Calculated properties

NaAg2AsO4 (I-42m)
functional: r2SCAN meta-GGA
average net Bader charge per Na atom: 0.89 e
average net Bader charge per Ag atom: 0.63 e
average net Bader charge per As atom: 2.78 e
average net Bader charge per O atom: -1.23 e

Hf3Zr3Ge2N (P31m), 1 + 1 superlattice
functional: PET-MAD-S 1.6 (machine-learned potential)
formation energy per atom: -0.56 eV per atom

Ca2Ir5InB2 (P4/mbm)
functional: r2SCAN meta-GGA
DOS at EF with SOC: 0.27 per eV per atom

HoNiBi (F-43m), holes
functional: HSE06 hybrid DFT
S at carrier concentration 1e+18 cm⁻³ and T = 600 K: 103 μV K⁻¹
S at carrier concentration 1e+19 cm⁻³ and T = 600 K: 242 μV K⁻¹
S at carrier concentration 1e+20 cm⁻³ and T = 600 K: 142 μV K⁻¹
S at carrier concentration 1e+21 cm⁻³ and T = 600 K: 41 μV K⁻¹

FeTe2O5Br (P21/c)
functional: LAK
calculated electronic band gap: 1.89 eV

K3PaTe4 (Cmmm)
functional: r²SCAN+rVV10 shifted to the HSE06 gap
long-wavelength index of refraction: 2.40
optical dielectric constant: 5.74
refractive index at a wavelength of 589 nm: 2.95
long-wavelength refractive-index anisotropy: 0.276
birefringence (λ = 589 nm): 0.720
optical absorption edge at 1 μm⁻¹ (direct transitions only): 1.95 eV

junction between In0.9375Ga0.0625As0.6875Sb0.3125 and InxAl1−xSb (x = 0.125), coherently strained to (001)-oriented InAs0.5625Sb0.4375
functional: HSE06 + spin-orbit coupling
remark: a layer has next to no gap
CBM of In0.125Al0.875Sb relative to In0.9375Ga0.0625As0.6875Sb0.3125: 1.388 eV
VBM of In0.9375Ga0.0625As0.6875Sb0.3125 relative to In0.125Al0.875Sb: 0.072 eV
calculated Eg(In0.9375Ga0.0625As0.6875Sb0.3125): -0.099 eV
calculated Eg(In0.125Al0.875Sb): 1.361 eV

NZP-type calcium titanium phosphate
functional: r2SCAN meta-GGA
formation energy per atom: -2.85 eV per atom

tetragonal CuAlS2 (110) on top of ferroelectric orthorhombic HfO2 (110), fit 2
functional: r²SCAN+rVV10 with HSE06 band edges
VBM of CuAlS2 relative to HfO2: 2.87 eV
CBM of CuAlS2 relative to HfO2: -0.0384 eV

Sr3Sc2O6 (I4/mmm)
functional: r²SCAN shifted to the HSE06 gap
refractive index at 589 nm (E ⊥ c): 1.91
nc(589 nm): 1.95

CoAuO2 (P63/mmc)
functional: r²SCAN+U
rate of change of the band gap with pressure: -2.1 meV/GPa
calculated band gap volume deformation potential: 0.45 eV
calculated slope of the minimum direct gap vs. ln(V/V0): -1.01 eV
B: 209 GPa

Li5BS4 (Pmmn)
functional: r2SCAN meta-GGA
E above hull: 50 meV per atom
energy of cohesion: 3.82 eV per atom
crystal density: 1.79 g/cc

TlS2IO8 (C2/m)
functional: r2SCAN meta-GGA
zz component of the Tl electric-field-gradient tensor in its principal axis system: -6.29 ×10²¹ V/m²
Tl quadrupolar asymmetry parameter ηQ: 0.28
zz component of the S electric-field-gradient tensor in its principal axis system: -5.65 ×10²¹ V/m²
S quadrupolar asymmetry parameter ηQ: 0.43
absolute value of eQV_zz/h at the sulfur nucleus: 9.47 MHz
highest nuclear quadrupole resonance frequency of sulfur: 4.88 MHz

La4GeSb2 (I-42d)
functional: r²SCAN+rVV10
La–Ge nearest-neighbor distance: 3.05 angstrom
La–Sb nearest-neighbor distance: 3.21 angstrom

Li2Mg8Ni (C2/m)
functional: r2SCAN meta-GGA
DOS at the Fermi level: 0.34 per eV per atom

ZrNbP (Pnma)
functional: r2SCAN meta-GGA
zz component of the Zr electric-field-gradient tensor in its principal axis system: -1.04 ×10²¹ V/m²
Zr quadrupolar asymmetry parameter ηQ: 0.95
absolute value of eQV_zz/h at the zirconium nucleus: 4.43 MHz
highest nuclear quadrupole resonance frequency of zirconium: 1.18 MHz
zz component of the Nb electric-field-gradient tensor in its principal axis system: -4.32 ×10²¹ V/m²
Nb quadrupolar asymmetry parameter ηQ: 0.00

Fe3Co4Ir (P4/mmm)
functional: r2SCAN meta-GGA
formation energy per atom: -0.14 eV per atom

lead(II) selenide(11-20) surface (P63/mmc), thickness t = 8.4 Å
functional: PET-OMAD-S (machine-learned potential)
surface energy: 0.36 J m-2

CaAgAu (Imm2)
functional: r2SCAN meta-GGA
free-carrier plasma energy without interband screening: 5.07 eV
lowest unscreened intraband plasma energy over electric-field directions: 4.46 eV
position of the lowest plasmon resonance: 8.42 eV
−ε1/ε2 at 633 nm: 0.59
solar absorptance at zero transmittance: 34 %
visible transmittance T_vis at a film thickness of 10 nm: 34 %

NaAlSe2 (C2), +1.2% uniaxial strain along [010]
functional: DFT (PBEsol)
mean atomic volume: 37.0 Å^3/atom
measured: unstrained NaAlSe2 (C2/c): volume = 24.88 Å³/atom (diffraction)

Al2SbP (I-42d)
functional: HSE06+D3
formation energy per atom: -0.40 eV per atom

tantalum digermanide (I4/mmm)
functional: r2SCAN meta-GGA
resistivity–mean free path product along the worst axis: 17.8 ×10⁻¹⁶ Ω m²

Y2ScIr4Ga3 (P-4m2)
functional: r2SCAN meta-GGA
average volume of yttrium atoms by Bader partitioning: 15.5 Å^3
average volume of scandium atoms by Bader partitioning: 10.6 Å^3
average volume of iridium atoms by Bader partitioning: 25.3 Å^3
average volume of gallium atoms by Bader partitioning: 14.3 Å^3

YGaTe3 (Ama2)
functional: r²SCAN + spin-orbit coupling
remark: The undoped crystal's own electrons and holes change the coefficient by 10 μV/K or more up to 10¹⁸ per cm³ at 600 K and up to 10¹⁹ at 900 K, and the second set's often at heavier doping and lower temperature too. Those values hang on the gap, and on giving electrons and holes the same relaxation time. r2SCAN usually makes a gap too narrow. HSE06 gives these bands a gap of 0.84 eV
intrinsic electrical conductivity in the c direction divided by the relaxation time at room temperature: 4.3e-05 ×10¹⁸ per Ω m s
intrinsic electrical conductivity in the c direction divided by the relaxation time at 600 K: 0.017 ×10¹⁸ per Ω m s
intrinsic electrical conductivity in the c direction divided by the relaxation time at 900 K: 0.17 ×10¹⁸ per Ω m s